First-principles data

At the r2SCAN + spin-orbit coupling level, hole carriers in ordered Hf₀.₂₅Zr₀.₇₅O₂ (space group I4̄2m) shows a maximum power factor divided by relaxation time at 300 K of 49 ×10¹⁰ W/(m K² s), a maximum power factor divided by relaxation time at 600 K of 83 ×10¹⁰ W/(m K² s) and a maximum power factor divided by relaxation time at 900 K of 98 ×10¹⁰ W/(m K² s).

At the r2SCAN+rVV10 level, Sn-119 Mossbauer data on CH₃NH₃SnBr₃ (space group Pm) shows a δ(Sn) relative to CaSnO₃ or SnO₂ of 3.91 mm/s, a quadrupole splitting ΔEQ of Sn of 0.28 mm/s, an electric field gradient Vzz at Sn of -3.28 ×10²¹ V/m² and a ηQ(Sn) of 0.32.

According to DFT (r2SCAN), PdTe2 (space group P-3m1) (-2.25% uniaxial strain along [0001], other dimensions held) has a calculated energy gap of 0.00 eV. In experiments on unstrained PdTe2 (P-3m1), the band gap is 0 eV (a metal, no gap).

At the r2SCAN+rVV10 level, Dy1 K3 Se6 Y2 (space group C2/m) shows a conduction-band effective mass of 0.53 m0.

According to DFT (r2SCAN), B4 Hg1 O7 (space group Pmn2₁) has an rms vibrational amplitude of O in the a direction at 298 K of 0.065 Å, an RMS atomic displacement (O, b axis, 298 K) of 0.070 Å and a u_rms,∥c(O, 298 K) of 0.066 Å.

According to r2SCAN+rVV10, Bi3 Hf1 Zr2 (space group Cmcm) has an imaginary dielectric function ε2 (interband only) at 0.5 eV of 30, an imaginary dielectric function ε2 (interband only) at 0.75 eV of 29, an imaginary dielectric function ε2 (interband only) at 1 eV of 26, an imaginary dielectric function ε2 (interband only) at 1.25 eV of 23, an imaginary dielectric function ε2 (interband only) at 1.5 eV of 26 and an imaginary dielectric function ε2 (interband only) at 2 eV of 21.

According to DFT (r2SCAN), Co6 Ni1 Y12 (space group Im3̄) has a K0 of 51 GPa.

According to DFT (r2SCAN), cubic Laves phase ErAl₂ has a formation energy per atom of -0.58 eV atom⁻¹.

At the DFT (r2SCAN) level, α-AgSO₄ (space group C2/c) shows a me* (DOS) of 6.2 m0, a CB effective density of states at 300 K of 3.8e+20 cm^-3, an energy of the next same-spin conduction band above the lowest conduction band of 0.00 eV, a separation between the spin-up and spin-down conduction band minima of 0.02 eV, a valence-band hole effective mass of 2.5 m0 and a density-of-states mass md* for holes of 3.0 m0.

At the hybrid DFT (HSE06) level, AgPdSe3 (space group C2/m) shows a calculated energy gap of 0.00 eV.

At the HLE17 level, Cu3PS4 (space group Pmn21) (on the r2SCAN structure) shows a calculated energy gap of 1.49 eV.

At the DFT (r2SCAN) level, Au3 Pd2 Y1 (space group Imm2) shows an imaginary dielectric function ε2 (interband only) at 0.5 eV of 20, an imaginary dielectric function ε2 (interband only) at 0.75 eV of 28, an imaginary dielectric function ε2 (interband only) at 1 eV of 42, an imaginary dielectric function ε2 (interband only) at 1.25 eV of 48, an imaginary dielectric function ε2 (interband only) at 1.5 eV of 34 and an imaginary dielectric function ε2 (interband only) at 2 eV of 23.